Calculated properties

When Au2AgSn3In2 (P-4m2) is calculated with SevenNet-l3i5 (machine-learned potential), the mean atomic volume is 23 Å³/atom. We ran MS2 on Cd2MnI2Cl4 (C2/m) (remark: doubtful: it includes the strain energy of another functional's geometry) and found that its mixing enthalpy with respect to P-31m Cd2MnI6 and P-31m Cd2MnCl6 is -0.027 meV per atom. We ran r2SCAN on Ti7In3 (C2/m) and found that its second-order elastic constant C44 is 81.7 GPa, its second-order elastic constant C55 is 30.7 GPa, its second-order elastic constant C66 is 74.7 GPa, its second-order elastic constant C15 is 23.9 GPa, its second-order elastic constant C25 is -7.9 GPa and its second-order elastic constant C35 is -18.7 GPa. When Mg2[B2O4(OH)](OH) (P2_1/c) is calculated with r²SCAN shifted to the HSE06 gap, the absorption threshold for vertical transitions at α = 1 μm⁻¹ is 7.65 eV, the calculated offset of the absorption onset above the band gap is 0.16 eV, the absorption threshold for vertical transitions at α = 10 μm⁻¹ is 8.78 eV, the coefficient of direct absorption for 589 nm light is 0.00 per μm and the ideal PCE at 0.5 μm absorber thickness (direct transitions only) is 0.0 %. When FrMnCmSe3 (Cmcm) is calculated with r²SCAN+rVV10, the shortest Mn–Se distance is 2.49 angstrom, the Cm–Se nearest-neighbor distance is 2.92 angstrom and the shortest Fr–Se distance is 3.69 angstrom. When a substitutional La impurity at the Ba site in Ba2MgBiSb (Cmc2_1) (4a site at x = 0, y = 0.03, z = 0, growth conditions giving the lowest defect formation energy) is calculated with r²SCAN+rVV10 with HSE06 band edges (remark: further charges may be stable), the E_form at the VBM (q = +1) is -0.67 eV and the E_form at the VBM (q = 0) is 0.50 eV. We ran r²SCAN+rVV10 on La2YAs3 (I4/mmm) and found that its ρλ along the worst axis is 355 ×10⁻¹⁶ Ω m². When CeO2(111) on a SnSe2(0001) substrate is calculated with r²SCAN+rVV10, the separation work is 0.439 J/m^2, the smallest cross-interface atomic separation is 3.35 angstrom and the dipole potential step across the interface is 0.392 eV. When TaMoO4 (P-42_1m) is calculated with r²SCAN+U, the mean atomic volume is 12 Å³/atom. We ran r²SCAN shifted to the HSE06 gap on Na3Eu(CO3)3 (Ama2) and found that its zero-frequency electronic refractive index is 1.63, its optical permittivity ε_opt is 2.66, its n(589 nm) is 1.69, its zero-frequency electronic birefringence Δn(0) is 0.089, its Δn at 589 nm is 0.127 and its Abbe no. is 8.1. When ordered TiW0.5Mo0.5C2 (P2/m) is calculated with r2SCAN, the ΔH_f is -0.6 eV atom⁻¹. When Li4IrTcO6 (C2) is calculated with r2SCAN, the 5d orbital population per Ir atom (occupied states) is 6.9, the VBM-referenced center of mass of the occupied Ir 5d partial DOS is -3.68 eV, the 4d orbital population per Tc atom (occupied states) is 4.8, the VBM-referenced center of mass of the occupied Tc 4d partial DOS is -4.28 eV, the 2p orbital population per O atom (occupied states) is 5.0 and the VBM-referenced center of mass of the occupied O 2p partial DOS is -4.36 eV. When AuPS2 (Pm) is calculated with rev-vdW-DF2, the lowest zone-center optical phonon frequency (negative if imaginary) is 94.90 1/cm. We ran HSE06 on Co2Ag2Ir3 (Cm) (+1.6% biaxial strain parallel to (001), zero out-of-plane strain) (remark: doubtful: the cell isn't fully relaxed) and found that its net spin moment is 0.8 μB per atom. When VCr2Ni9 (P4/mmm) is calculated with r2SCAN, the average net Bader charge per V atom is 1.16 e, the average net Bader charge per Cr atom is 0.84 e and the average net Bader charge per Ni atom is -0.31 e. We ran r²SCAN+SOC on BaSiN2 (Pnma) and found that its r²SCAN energy gap with spin-orbit interaction is 2.36 eV. Experiment gives BaSiN2 (Cmce) an optical gap of 4.1 eV (roughly, at an unstated temperature). When CaLaCoGa (F-43m) is calculated with WC (remark: not the ground state), the electronic density of states near the Fermi level (within about 0.2 eV) is 0.936 states/eV per atom, the ⟨v_F⟩ is 3.247 10⁵ m/s, the spin polarisation of the electronic states near the Fermi level is -10.80 % and the highest spin moment of any atom is 1.337 Bohr magnetons. When Ir3PtNi2 (P3m1) is calculated with SevenNet-l3i5 (machine-learned potential), the mean atomic volume is 14 Å³/atom. When dehydroxylated pyrophyllite (Al2Si4O11) (+0.75% [010] uniaxial strain) is calculated with rVV10 (remark: without LO-TO splitting), the top zone-centre optical mode is 1074 1/cm. We ran r2SCAN on In3Ga5O12 (Ia-3d) and found that its shortest Ga–O distance is 1.83 angstrom and its shortest In–O distance is 2.28 angstrom. We ran r²SCAN with HSE06 band edges on a Ru2Si contact to ZnTe(110) (remark: this method failed a lab check: a barrier's change between two contacts on one III–V crystal; this method failed a lab check: a barrier's change between two nitrides or other such compounds on Si or Ge) and found that its E_c − E_F at the interface is 1.13 eV and its E_F − E_v at the interface is 0.832 eV. When ordered Sc2Se1.5Te0.75S0.75 (P2/m) is calculated with rev-vdW-DF2, the mean atomic volume is 25 Å³/atom. When ordered Zr0.5Ti0.5Ta0.5Nb0.5 (F-43m) is calculated with r2SCAN, the imaginary part of the interband dielectric function at 3 eV is 17 and the imaginary part of the interband dielectric function at 5 eV is 13. When Rb3NdAc2Te6 (C2/m) is calculated with r²SCAN+rVV10 shifted to the HSE06 gap (remark: 4f levels left out), the calculated offset of the absorption onset above the band gap is 0.47 eV, the absorption threshold for vertical transitions at α = 10 μm⁻¹ is 2.94 eV, the coefficient of direct absorption for 589 nm light is 0.00 per μm and the ideal PCE at 0.5 μm absorber thickness (direct transitions only) is 5.8 %.